DFT results

Measurements on Bi2S3 (Pnma) find a bulk modulus of 36.6 GPa (pressure-volume equation of state). According to DFT (LDA), stibnite-type bismuth sulfide has a bulk modulus K of 46 GPa. At the DFT-PBEsol level, potassium vanadium selenide (KVSe2) (P6_3/mmc) shows a bulk modulus K of 61 GPa. At the hybrid DFT (HSE06) level, zirconium aluminum nitride (Zr4AlN3) (Pm-3m) shows a bulk modulus K of 187 GPa. According to DFT (r2SCAN), V2Rh3Zn intermetallic (P4/mmm) has a bulk modulus K of 215 GPa. According to DFT (r2SCAN), palladium gold antimonide (Pd3Au2Sb2) (C2/m) has a bulk modulus K of 120 GPa. According to r2SCAN+rVV10, sodium silver zirconium telluride (NaAg3ZrTe4) (P-43m) has a bulk modulus K of 32 GPa. According to r2SCAN+U, Cs2CoSiO4 (Cmc21) has a bulk modulus K of 39 GPa. At the DFT (r2SCAN) level, manganese palladium arsenide (Mn2Pd8As) (P4/mmm) shows a bulk modulus K of 159 GPa. At the r2SCAN+rVV10 level, Au(O2)F (C222_1) shows a bulk modulus K of 45 GPa. According to DFT (r2SCAN), ruthenium gallium germanide (Ru5Ga4Ge) (P4/mmm) has a bulk modulus K of 227 GPa. According to DFT (r2SCAN), CaCuGa6 intermetallic (P4/mmm) has a bulk modulus K of 72 GPa. At the DFT (r2SCAN) level, RbTh2(PO4)3 (C2/c) shows a bulk modulus K of 96 GPa. At the PET-OMat-S (machine-learned potential) level, La2TiNbGe2 (P-4m2) shows a bulk modulus K of 62 GPa. At the HSEsol level, CrAs (Pnma) shows a bulk modulus K of 109 GPa. According to MACE-MPA-0 (machine-learned potential), CrCo2Ni9 intermetallic (P4/mmm) has a bulk modulus K of 212 GPa. At the DFT (r2SCAN) level, CaHfSi2O7 (C2) shows a bulk modulus K of 152 GPa.